Computed values

With PBEsol, we obtain for Y2BiO2 (I4/mmm) a lowest optical phonon at the zone centre (negative if imaginary) of 61.98 cm⁻¹. With PET-OMat-S+D3(BJ) (machine-learned potential), we obtain for monoclinic benzene (C6H6) (P21/c) a volume of 9.3 Å³/atom. In the lab, it shows a volume of 8.31 Å³/atom (120 K, diffraction). Calculations on the CuNi/a-ZrO2 interface with r2SCAN with HSE06 band edges (remark: a learned potential made the glass; doubtful) yield a hole barrier of 3.621 eV. With r2SCAN+U, we obtain for Rb2V4O9 (P4_2/m) an energy of formation of -2.47 eV/atom. Calculations on GdScS3 (Pnma) with r2SCAN (remark: without scattering by spins) yield a lattice thermal conductivity along a at 300 K by the Boltzmann equation in r2SCAN of 2.35 W/(m K), a lattice thermal conductivity along b at 300 K by the Boltzmann equation in r2SCAN of 2.06 W/(m K), a lattice thermal conductivity along c at 300 K by the Boltzmann equation in r2SCAN of 2.02 W/(m K), a mean lattice thermal conductivity with one isotope of each element at 300 K by the Boltzmann equation in r2SCAN of 2.17 W/(m K) and a lattice thermal conductivity in its best direction at 300 K by the Boltzmann equation in r2SCAN of 2.35 W/(m K). With HSE06, we obtain for RhPtAl2 (Cmmm) a lowest optical phonon at the zone centre (negative if imaginary) of 26.58 cm⁻¹. With r2SCAN+rVV10, we obtain for TlIn4Cl5 (I4/m) a distance to the next valence band of 0.54 eV. With r2SCAN+rVV10, we obtain for C18H11BF2N2O2 (P21) an electron density of states mass of 11 m_e, an effective density of conduction states at 300 K of 8.7e+20 per cm³, a distance to the next conduction band of 0.00 eV, a hole mass of 3.0 m_e, a hole density of states mass of 3.9 m_e and an effective density of valence states at 300 K of 1.9e+20 per cm³. Calculations on In4NAs2Bi (I-4) with r2SCAN+SOC yield an energy of formation of -0.09 eV/atom. Calculations on TiP-type ZrP with r2SCAN yield an elastic constant (C11) of 220 GPa, an elastic constant (C12) of 93.5 GPa, an elastic constant (C13) of 99.0 GPa, an elastic constant (C33) of 263 GPa and an elastic constant (C44) of 125 GPa. Calculations on BaAgAlSn2 (I-4m2) with r2SCAN yield a field gradient Vzz (Al) of -1.47 ×10²¹ V/m², a field gradient's asymmetry (Al) of 0.00, a quadrupole coupling size (Al) of 5.21 MHz, a highest NQR line (Al) of 1.56 MHz, a field gradient Vzz (Sn) of 11.4 ×10²¹ V/m² and a field gradient's asymmetry (Sn) of 0.98. Calculations on the point defect C_N (site 2 of 3) in Ga6Al2N3As5 (P1) (1 of 6 replaced) with PBEsol yield a substitution energy of 1.94 eV. Calculations on bcc Fe with RPBE yield a net moment of 2.23 μB/atom. Measurements on it find a saturation moment per atom of 2.22 μB (ground state). Calculations on CoSb(PO4)2 (P-1) with r2SCAN+U yield an energy of formation of -2.04 eV/atom. Calculations on Si-B-P-O glass (cation ratio Si:B:P = 67:28:5) with r2SCAN+rVV10 (remark: a learned potential made the glass) yield a harmonic heat capacity (100 K) of 0.278 J/(g K), a harmonic heat capacity (150 K) of 0.427 J/(g K), a harmonic heat capacity (200 K) of 0.556 J/(g K), a harmonic heat capacity (250 K) of 0.667 J/(g K), a harmonic heat capacity (300 K) of 0.762 J/(g K) and a harmonic heat capacity (400 K) of 0.912 J/(g K). Calculations on Ba2LaAu6 (P6/mmm) with r2SCAN (remark: metallic, and in good metals electrons carry most of the heat) yield a bulk over shear modulus of 3.73, a longitudinal sound speed of 2.72 km/s, a transverse sound speed of 1.21 km/s, a mean sound speed of 1.36 km/s, a Debye temperature of 136 K and a minimum lattice thermal conductivity of 0.32 W/(m K). Calculations on CaSc2ZrO6 (R3) with r2SCAN shifted to the HSE06 gap yield a refractive index at 589 nm (across c) of 2.02 and a refractive index at 589 nm (along c) of 1.96. Calculations on KCm(NH2)4 (C2/c) with r2SCAN yield a net moment of 0.00 μB per formula unit. Calculations on anti-CdI2-type Ti2O (P-3m1) with GFN1-xTB (tight binding) yield a lowest optical phonon at the zone centre (negative if imaginary) of 156.7 cm⁻¹. With r2SCAN+rVV10, we obtain for La8GeSe7 (I4/mmm) a density of states within about 0.4 eV of the Fermi level of 0.520 states/eV per atom. Calculations on InTe2 (P-3m1) with PBEsol yield a volume of 29.4 Å³/atom. Calculations on ScNbF8 (Amm2) with evGW0@r2SCAN yield a theoretical band gap of 8.82 eV. With r2SCAN, we obtain for Mg2MnIn3S8 (C2/m) (at a temperature of 600 K) a lattice thermal conductivity (a) of 1.9 W/(m K), a lattice thermal conductivity (b) of 2.4 W/(m K) and a lattice thermal conductivity (c) of 2.1 W/(m K). With r2SCAN+rVV10, we obtain for Sb-Se-Si-Te glass (28 at.% Se, 19 at.% Si and 10 at.% Te, balance Sb) (remark: a learned potential made the glass) a density of 4.93 g/cm³.